Q: What does DFT-r2SCAN give for GaCuTi₂ (space group P4/mmm)?
A: The plasma frequency ω_p is 4.71 eV, the rms Fermi velocity ⟨v_F²⟩^(1/2) is 5.05 ×10⁵ m/s, the ρλ is 11.7 ×10⁻¹⁶ Ω m², the ω_p,min is 3.72 eV, the maximum plasma energy ħω_p is 5.13 eV and the ρλ product along the best axis is 10.0 ×10⁻¹⁶ Ω m².

Q: What does r2SCAN+rVV10 with HSE06 band edges give for a cubic PdCu₃(100)/tetragonal BaO₂(001) Schottky contact (remark: this method failed a lab check: a barrier's change between two metals on one substrate)?
A: The n-type Schottky barrier is 3.02 eV and the p-type Schottky barrier is 0.835 eV.

Task: estimate the DFT-r2SCAN result for MnAg₂GeS₄ (space group I4̄2m).
Answer: K/G 3.72, speed of sound (longitudinal) 4.36 km s⁻¹, transverse elastic wave velocity v_t 1.94 km s⁻¹, Debye-averaged speed of sound 2.19 km s⁻¹, Debye temp. 232 K and κ_min 0.58 W/m-K

Task: estimate the r2SCAN+rVV10 with HSE06 band edges result for the cubic CdTe(110)/tetragonal InGaSb₂(100) [zincblende (110)] interface, fit 3 (remark: this method missed its lab check).
Answer: valence-band edge of CdTe above that of InGaSb₂ -0.83 eV and conduction-band edge of CdTe above that of InGaSb₂ 0.35 eV

Q: What does DFT-r2SCAN give for Ba₂ZnScB₃O₉ (space group P1̄) (at T = 600 K)?
A: The intragranular κ_lat along the a axis (grain size 100 nm) is 1.1 W/m-K, the lattice thermal conductivity κ_L of an individual 100 nm crystallite along the b axis is 1.2 W/m-K and the lattice thermal conductivity along the c axis within a single 100 nm grain is 1.3 W/m-K.

Task: estimate the r2SCAN with HSE06 band edges result for interstitial Ru in diamond-cubic Ge (space group Fd-3m) (in the growth that favours it most) (remark: further charges may be stable).
Answer: defect formation energy ΔH_D,q (q = +3, E_F = E_V) 4.55 eV, defect formation energy ΔH_D,q (q = 0, E_F = E_V) 3.98 eV and defect formation energy ΔH_D,q (q = -2, E_F = E_V) 5.33 eV

Task: estimate the DFT-r2SCAN result for LaFe2B2 (space group I4/mmm) (remark: metallic, and in good metals electrons carry most of the heat).
Answer: K/G 1.98, speed of sound (longitudinal) 5.74 km s⁻¹, transverse elastic wave velocity v_t 3.15 km s⁻¹, Debye-averaged speed of sound 3.51 km s⁻¹, Debye temp. 437 K and κ_min 1.2 W/m-K

When InS (Pnnm) is measured, the density is 5.18 g/cm³.
Q: What does DFT-r2SCAN give for InS (indium monosulfide) (space group I4/mmm)?
A: The E_hull is 44 meV atom⁻¹, the atomisation energy per atom is 3.34 eV/atom and the theoretical density is 5.46 g/cc.

Experiment gives CrGeTe3 (layered van der Waals honeycomb, R-3) a saturation moment per atom of 0.6 μB (single crystal, 2 K, isothermal magnetization).
Q: What does r2SCAN+rVV10 give for CrGeTe₃ (chromium germanium telluride) (space group Cmc2₁)?
A: The magnetic moment is 0.00 μB per atom.

Task: estimate the DFT-r2SCAN result for WIn₃O₆ (space group P1̄).
Answer: cell volume per atom 14.4 Å³ per atom

Task: estimate the DFT-PBEsol result for HfCuO₃ (space group R3c).
Answer: magnetic moment 0.19 μB per atom

Q: What does DFT-r2SCAN give for Ca2CdOsO6 (space group R3)?
A: The mean Bader effective charge Q_B of Ca is 1.61 e, the mean Bader effective charge Q_B of Cd is 1.33 e, the mean Bader effective charge Q_B of Os is 2.54 e and the mean Bader effective charge Q_B of O is -1.18 e.

Q: What does DFT-r2SCAN give for CaNb4O8 (space group Cm)?
A: The cell volume per atom is 12.3 Å³ per atom.

Task: estimate the DFT-r2SCAN result for SnMg₃La₄ (space group R3̄m).
Answer: resistivity × MFP, worst axis 33.5 ×10⁻¹⁶ Ω m²

Q: What does r2SCAN+SOC give for p-type carriers in ordered AgTe₀.₅S₁.₅ (space group Cc)?
A: The thermopower at 600 K for a doping level of 1e+18 cm⁻³ is 732 uV/K, the thermopower at 600 K for a doping level of 1e+19 cm⁻³ is 534 uV/K, the thermopower at 600 K for a doping level of 1e+20 cm⁻³ is 338 uV/K and the thermopower at 600 K for a doping level of 1e+21 cm⁻³ is 158 uV/K.

Task: estimate the DFT (LDA) result for In₆ZrSc (space group P4/mmm).
Answer: electronic DOS in a window of about ±0.2 eV centered on the Fermi energy 0.377 states/eV per atom